DFT results

[r²SCAN+rVV10] SrSe3 (space group P-421m): calculated electronic band gap = 1.38 eV
[DFT-r2SCAN] HfMnSi (space group P4/nmm): product of resistivity and electron mean free path along the least favourable axis = 43.3 ×10⁻¹⁶ Ω m²
[DFT-PBEsol] half-Heusler TiCoSb, +2.4% biaxial strain in the (001) plane: density ρ = 7.460 g/cm3, average nearest-neighbor distance ⟨dNN⟩ = 2.548 Å, shortest center-to-vertex distance in the Ti coordination polyhedron = 2.548 Å, first-shell Ti bond distance (max.) = 2.548 Å, strain perpendicular to the (001) plane = -1.428 %
[r²SCAN+rVV10] PbAl2Se2S2 (space group Cccm): average volume per atom = 24.6 Å³ per atom
[HSE06@PBE] cubic Ba2BiTaO6: calculated minimum vertical band gap = 3.789 eV [expt.: Ba2BiTaO6 (R-3): band gap = 3.2 eV (film, 40 nm, optical absorption)]
[DFT-HSE06] TiIrGe (space group Pnma): D(E) averaged from about 0.4 eV below to about 0.4 eV above EF = 0.510 states/eV per atom
[r²SCAN + spin-orbit coupling] Sr6YSc(BO3)6 (space group R-3), negative charge carriers (e⁻) (remark: The electrons are so heavy that they may hop rather than move in bands, which the calculation assumes): Seebeck coefficient S at T = 300 K and doping concentration 1e+18 cm⁻³ = -695 uV/K, Seebeck coefficient S at T = 300 K and doping concentration 1e+19 cm⁻³ = -497 uV/K, Seebeck coefficient S at T = 300 K and doping concentration 1e+20 cm⁻³ = -306 uV/K, Seebeck coefficient S at T = 300 K and doping concentration 1e+21 cm⁻³ = -136 uV/K
[DFT-r2SCAN] Sc6InGa5 (space group Immm): interband contribution to ε2 at 0.5 eV = 17, interband contribution to ε2 at 0.75 eV = 20, interband contribution to ε2 at 1 eV = 29, interband contribution to ε2 at 1.25 eV = 44, interband contribution to ε2 at 1.5 eV = 36, interband contribution to ε2 at 2 eV = 25
[DFT-r2SCAN] Sc3CoIn2(110) (space group P4/mmm), 9.0 Å film: magnetic moment = 0.01 μ_B/atom
[DFT-r2SCAN] Na2BaSi2O6 (space group P21): square root of the per-axis mean-square displacement (MSD) of Na at 298 K = 0.122 Å, square root of the per-axis mean-square displacement (MSD) of Ba at 298 K = 0.097 Å, square root of the per-axis mean-square displacement (MSD) of Si at 298 K = 0.083 Å, square root of the per-axis mean-square displacement (MSD) of O at 298 K = 0.110 Å
[DFT-r2SCAN] Pt5GaP (space group P4/mmm): CIELAB lightness = 82, redness (a*) = 0.00, CIELAB b* (+ yellow, − blue) = 0.00, chroma C* = 0.00
[DFT-r2SCAN] Nb2RuZn3 (space group P63/mmc): calculated electronic band gap = 0.00 eV
[r²SCAN+D3(BJ)-ATM] Ti4VGa5 (space group P4/mmm), (110) surface, 7.7 Å film (remark: doubtful: it includes the strain energy of another functional's geometry): surface energy σ = 1.83 J/m²
[DFT-r2SCAN] LiPa2UO8 (space group F222): U magnetic moment = 0.87 Bohr magnetons
[r²SCAN+rVV10] Ca6SbSe4 (space group Cmcm): magnetic moment = 0.09 μ_B/atom
[DFT-r2SCAN] Ba6Sc2Al4O15 (space group P2/c), at 300 K: median mean free path (MFP) of heat-conducting phonons = 24 nm, median group velocity of heat-carrying phonons = 2.9 km s⁻¹, median τ of heat-carrying phonons = 9.6 ps